DFT results

| Crystal | Space group | Case | measured | Theory | Remark | Result |
|---|---|---|---|---|---|---|
| La6PdZn | I4/mmm, tetragonal | - | - | r2SCAN | - | N_5d(E_F) of La in states/(eV·La atom) 0.90; N_4f(E_F) of La in states/(eV·La atom) 0.11; N_4d(E_F) of Pd in states/(eV·Pd atom) 0.25; N_3d(E_F) of Zn in states/(eV·Zn atom) 0.009 |
| Sr2Pd3AuZn4 | P-4m2, tetragonal | - | - | r2SCAN | - | plasma frequency 4.28 eV; root mean square (RMS) electron velocity on the Fermi surface 6.31 ×10⁵ m/s; figure of merit ρ_0λ 18.4 ×10⁻¹⁶ Ω m²; smallest principal plasma frequency 2.75 eV; maximum plasma energy ħω_p 4.86 eV; ρλ product along the best axis 14.9 ×10⁻¹⁶ Ω m² |
| Nb5N6 | P6_3/mcm, hexagonal | - | - | r2SCAN | - | nitrogen electric field gradient (V_zz) 0.81 ×10²¹ V/m²; EFG asymmetry parameter η at the N site 0.64; magnitude of C_Q(N) 0.400 MHz; highest N NQR frequency 0.364 MHz |
| AlTaO4 (aluminium tantalate) | C2/m, monoclinic | H_i center | - | r2SCAN with HSE06 band edges | - | transition level (+1/−1) above E_v 4.38 eV; transition level (+1/−1) below E_c 1.36 eV |
| Mg3ZnCd | Cm | - | - | LDA | doubtful: it includes the strain energy of another functional's geometry | E_mix (ref. Mg3Zn2 and Mg3Cd2, both Immm) 12.36 meV per atom |
| Na3Sb(0001) [P6_3/mmc]/InSe(0001) [R3m] heterointerface | - | - | - | r2SCAN+rVV10 with HSE06 band edges | - | valence band offset E_v(film) − E_v(substrate) 1.49 eV; conduction band offset E_c(film) − E_c(substrate) 1.25 eV |
| Ca2Au2InAl3 | Cm | (010) surface, ending in Ca2Au2InAl3 over Ca2Au2InAl3 | - | r2SCAN | - | E_surf 1.11 J/m^2 |
| CoFeV4O12 | P1 | - | - | r2SCAN+U | - | dE_g/dP -32.2 meV/GPa; calculated derivative of the band gap with respect to ln V 2.00 eV; calculated V(∂E_g^dir/∂V) 1.59 eV; logarithmic volume derivative of the magnetic moment -0.02; bulk modulus −V(∂P/∂V) 62.1 GPa |
| BaSc2Se4 | Pnma, orthorhombic | - | - | r2SCAN+rVV10 | - | barium electric field gradient (V_zz) 5.72 ×10²¹ V/m²; EFG asymmetry parameter η at the Ba site 0.37; magnitude of C_Q(Ba) 32.7 MHz; highest Ba NQR frequency 16.7 MHz |
| Bi2O2Te(101) [I4/mmm]/WSe2(0001) [P6_3/mmc] stack, coincidence cell 2 | - | - | - | r2SCAN+rVV10 | - | work of separation W_sep 0.346 J/m^2; shortest nearest-neighbour distance across the interface 3.29 angstrom; dipole potential step across the interface -0.544 eV |
| Cr3N2 | R-3c, rhombohedral | - | - | r2SCAN | - | net magnetization 0.42 μ_B/atom |
| Fm-3m HoAs(100) on P-6m2 WN(10-10) | - | - | - | r2SCAN+rVV10 | - | work of separation W_sep 0.85 J/m^2; shortest nearest-neighbour distance across the interface 2.52 angstrom; contact potential difference Φ(film) − Φ(substrate) -1.05 eV |
| Mg14HfSb | Amm2, orthorhombic | - | - | r2SCAN | - | magnitude of C_Q(Sb) 178 MHz; highest Sb NQR frequency 49.8 MHz |
| ScMg2 | I4/mmm, tetragonal | - | - | r2SCAN | - | worst-axis ρ_0λ 14.4 ×10⁻¹⁶ Ω m² |
| tetragonal stannous oxide | - | - | - | HSE06+SOC | - | thermopower of the undoped material at room temperature assuming DOS-proportional scattering -480 uV/K; thermopower of the undoped material at 600 K assuming DOS-proportional scattering -272 uV/K; thermopower of the undoped material at 900 K assuming DOS-proportional scattering -204 uV/K |
| ZrMoCrN3 | Imm2, orthorhombic | - | - | N12 | - | average volume per atom 10.0 Å³/atom |
| Au(110) [Fm-3m] on a Sm2O2Te(102) [I4/mmm] substrate, coincidence cell 3 | - | - | - | r2SCAN+rVV10 with HSE06 band edges | this method failed a lab check: a barrier's change between two metals on one substrate; 4f levels left out | E_c − E_F at the interface 1.30 eV; E_F − E_v at the interface 0.725 eV |
| Pt2SnSb3 | Pm, monoclinic | - | - | r2SCAN | - | CIELAB lightness L* 78; CIELAB a* (+ red, − green) 0.00; color parameter b* -4; C* 4 |
| RhCu7 | P4/mmm, tetragonal | - | - | LDA | - | average volume per atom 11.3 Å³/atom |
| CuMnO2 | C2/m, monoclinic | - | volume = 11.38 Å³/atom (diffraction) | HSEsol | - | average volume per atom 11.2 Å³/atom |
| Ti4SnTe8 | R-3m | - | - | r2SCAN+SOC | - | spin-only magnetisation 0.07 T |
| PbHgMn2Cl8 | P2/m, monoclinic | - | - | r2SCAN+U+rVV10 | - | E above hull 56 meV per atom; crystal density 4.41 g/cc; formation energy with SOC -1.271 eV atom⁻¹ |
| Tl2CdSnS4 | I-42m, tetragonal | - | - | r2SCAN+rVV10 | - | crystal density 6.29 g/cc; ΔE vs. competing phases 7 meV per atom; atomization energy per atom 3.31 eV atom⁻¹ |
| FeIr4 | I4/m | (121) surface | - | r2SCAN | - | vacuum work function 5.29 eV |
| Pd2AgAu9 | P4/mmm, tetragonal | - | - | r2SCAN | - | shortest Au–Au bond length 2.87 angstrom; minimum palladium–gold bond distance d_min 2.87 angstrom; minimum silver–gold bond distance d_min 2.90 angstrom |
| GaAl6P4As3 | R3m, rhombohedral | (11-20)-plane biaxial strain: -2% | - | PBEsol | - | average volume per atom 20.8 Å³/atom |
| Pd3Zn | Pm-3m | +1.5% biaxial strain in the (001) plane, other dimensions held | - | PET-OMAD-S (machine-learned potential) | - | lowest zone-centre optic mode frequency (negative when imaginary) 126.0 cm-1 |
| Ti2GaN MAX phase | - | spin-orbit: if heavy | - | r2SCAN with the coupling to phonons | - | Sommerfeld coefficient γ (r2SCAN, SOC-corrected where applicable) 5.03 mJ/(mol K²) |
| Bi2GeTe4(0001) [R-3m]/PbF2(111) [Fm-3m] stack | - | - | - | r2SCAN+rVV10 | - | work of separation W_sep 0.341 J/m^2; shortest nearest-neighbour distance across the interface 3.56 angstrom; dipole potential step across the interface 0.0382 eV |
| glassy 38.9In2O3·33.3MgO·27.8SiO2 | - | - | - | r2SCAN+rVV10 | a learned potential made the glass | isochoric specific heat capacity from harmonic phonons at 100 K 0.190 kJ/(kg K); isochoric specific heat capacity from harmonic phonons at 150 K 0.286 kJ/(kg K); isochoric specific heat capacity from harmonic phonons at 200 K 0.360 kJ/(kg K); isochoric specific heat capacity from harmonic phonons at 250 K 0.416 kJ/(kg K); isochoric specific heat capacity from harmonic phonons at room temperature 0.459 kJ/(kg K); isochoric specific heat capacity from harmonic phonons at 400 K 0.514 kJ/(kg K) |
| KSb4O6I | P6/mmm, hexagonal | - | - | r2SCAN | - | average K Bader charge 0.92 e; average Sb Bader charge 1.83 e; average O Bader charge -1.26 e; average I Bader charge -0.69 e |
| Sr3IrCu | Pmmn, orthorhombic | - | - | r2SCAN | - | worst-axis ρ_0λ 60.9 ×10⁻¹⁶ Ω m² |